First-principles data

Within r2SCAN, elemental barium-I is found to have a cell volume per atom of 65.1 A^3/atom. Experiment gives Ba (Im-3m) a volume of 62.50 Å³/atom (5 K, diffraction). Within PBE, rutile TiO2 [P42/mnm] is found to have a rigidity modulus of 110 GPa and an E-modulus of 279 GPa. In experiments on it, the shear modulus is 111.6 GPa (Hill average of measured elastic constants) and the Young's modulus is 283 GPa (rutile, ceramic). cubic FeVSb [#216] was studied in r2SCAN, where its formation energy per atom equals -0.12 eV per atom. tetragonal EuBaS6 [#81] was studied in r2SCAN (remark: the magnetic order is undecided), where its magnetization M equals 0.88 μB per atom. Within r2SCAN, hcp Re [P63/mmc] (remark: doubtful) is found to have a mean Fermi velocity ⟨vF⟩ of 5.287 10⁵ m/s. K2MnF4 [I4/mmm] was studied in r2SCAN+U+rVV10, where its formation energy per atom equals -3.01 eV per atom. Within PBE, monoclinic diantimony pentoxide [#15] is found to have a formation energy per atom of -1.19 eV per atom. Measurements on Sb2O5 (C2/c) find a formation enthalpy of -971.9 kJ/mol (298 K, Barin thermochemical tables). rock-salt LaP [Fm-3m] was studied in PBEsol, where its cell volume per atom equals 26.7 A^3/atom. When it is measured, the volume is 27.34 Å³/atom (diffraction). Within r2SCAN, tetragonal AgRu3 [#123] is found to have a minimum optical phonon frequency ω_min at the Γ point (imaginary modes negative) of 106.6 1/cm. cubic AgRb3Br4 [#221] was studied in PBEsol, where its modulus of rigidity (Hill average) equals 7.72 GPa, its VRH-averaged elastic modulus E equals 20.28 GPa, its highest zone-center phonon frequency of the computed cell equals 124.7 1/cm, its Poisson's ratio νH in the Hill approximation equals 0.313, its aggregate compressional wave velocity VP equals 2.658 km/s and its vt (polycrystal) equals 1.386 km/s. Within LDA, a sheet of YCl [R-3m] (3 layers) is found to have a cleavage energy Ecl of 0.19 J/m^2. Within r2SCAN, from the optical spectrum, IrSn4 [Ccce] is found to have a conduction-electron plasma energy of 4.39 eV. Within PBE+D3(BJ), zinc-blende indium monoarsenide [#216] is found to have a calculated electronic band gap of 0.00 eV. In the lab, it shows a band gap of 0.36 eV (sphalerite, at Γ). zinc-blende magnesium selenide [#216] was studied in PBEsol, where its vt (polycrystal) equals 2.137 km/s and its Debye temperature from elastic wave velocities equals 241.2 K. BiTeI [P63mc] was studied in r2SCAN+D3, where its ρ equals 6.60 g/cm³ and its energy relative to the most stable decomposition products equals -30 meV atom⁻¹. In experiments on BiTeI (P3m1), the density is 6.91 g/cm³ (experimental density). cubic lithium aluminide [#227] (same cell size and shape as LiZn) was studied in PBEsol, where its B0 equals 80 GPa. K2TiO2F2 [P21/m] was studied in r2SCAN+rVV10, where its ρ equals 3.16 g/cm³ and its cohesive energy equals 5.18 eV per atom. Within PBE, TiTaVB6 [P6mm] is found to have a ρ of 7.45 g/cm³, an energy relative to the most stable decomposition products of 11 meV atom⁻¹, a cohesive energy of 7.09 eV per atom and a total DOS at the Fermi energy of 0.28 per eV per atom. Within r2SCAN, cubic LiSiB [#216] is found to have a calculated smallest direct band-gap energy Eg,dir of 2.33 eV. rhombohedral Ag2Na3Te2I [#166] was studied in r2SCAN+rVV10, where its ρ equals 4.98 g/cm³ and its cohesive energy equals 2.83 eV per atom. triclinic BiAgLi2Se3 [#2] was studied in G₀W₀@r2SCAN (with r2SCAN's spin-orbit coupling added), where its calculated minimum direct band gap (G0W0+SOC) equals 1.78 eV and its calculated difference between the direct and fundamental band gaps (G0W0+SOC) equals 0.05 eV. tetragonal VTiO4 [#119] (I-4m2 symmetry prior to optimization) was studied in PBE, where its unit cell dimension a equals 3.767 Å, its c equals 9.566 Å, its ρ equals 3.984 g/cm³, its average distance from each atom to its closest neighbor equals 1.927 Å and its shortest V–X distance (X any atom) equals 1.919 Å. pyrochlore Ta2Hg2O7 was studied in r2SCAN, where its formation energy per atom equals -2.15 eV per atom. orthorhombic SnSiO4 [#65] was studied in PBE, where its calculated min. direct gap equals 2.134 eV. The (105) face of tetragonal tantalum monoarsenide [#109] was studied in r2SCAN, where its E_surf equals 2.08 J/m^2. rhombohedral cesium beryllium borate fluoride [#155] was studied in r2SCAN+rVV10, where its ρ equals 3.43 g/cm³, its energy relative to the most stable decomposition products equals -24 meV atom⁻¹ and its cohesive energy equals 5.87 eV per atom. Within PBEsol, tetragonal AgAu [#123] (remark: doubtful) is found to have an average Grüneisen parameter at 300 K of 2.746. rhombohedral GdKO2 [#166] was studied in r2SCAN, where its rigidity modulus equals 50.4 GPa and its E-modulus equals 126 GPa. monoclinic BiI2O6Cl [#5] was studied in vdW-DF3-opt2, where its magnetization M equals 0.00 μB per atom. Within PET-OMAD-S (machine-learned potential), rhombohedral TaZr2B6 [#166] is found to have a modulus of rigidity (Hill average) of 203.4 GPa, a VRH-averaged elastic modulus E of 471.2 GPa, a highest zone-center phonon frequency of the computed cell of 767.3 1/cm, a mixing enthalpy with respect to P6/mmm ZrB2 and P6/mmm TaB2 of -19.17 meV atom⁻¹, a Poisson's ratio νH in the Hill approximation of 0.158 and an aggregate compressional wave velocity VP of 7.827 km/s. Rb2AgPtBr6 [P-1] was studied in HSEsol, where its formation energy per atom equals -1.00 eV per atom. Within r2SCAN, rhombohedral Pt7LaBa [#166] is found to have a ρ of 15.49 g/cm³, an energy relative to the most stable decomposition products of 25 meV atom⁻¹, a cohesive energy of 5.90 eV per atom and a total DOS at the Fermi energy of 0.51 per eV per atom.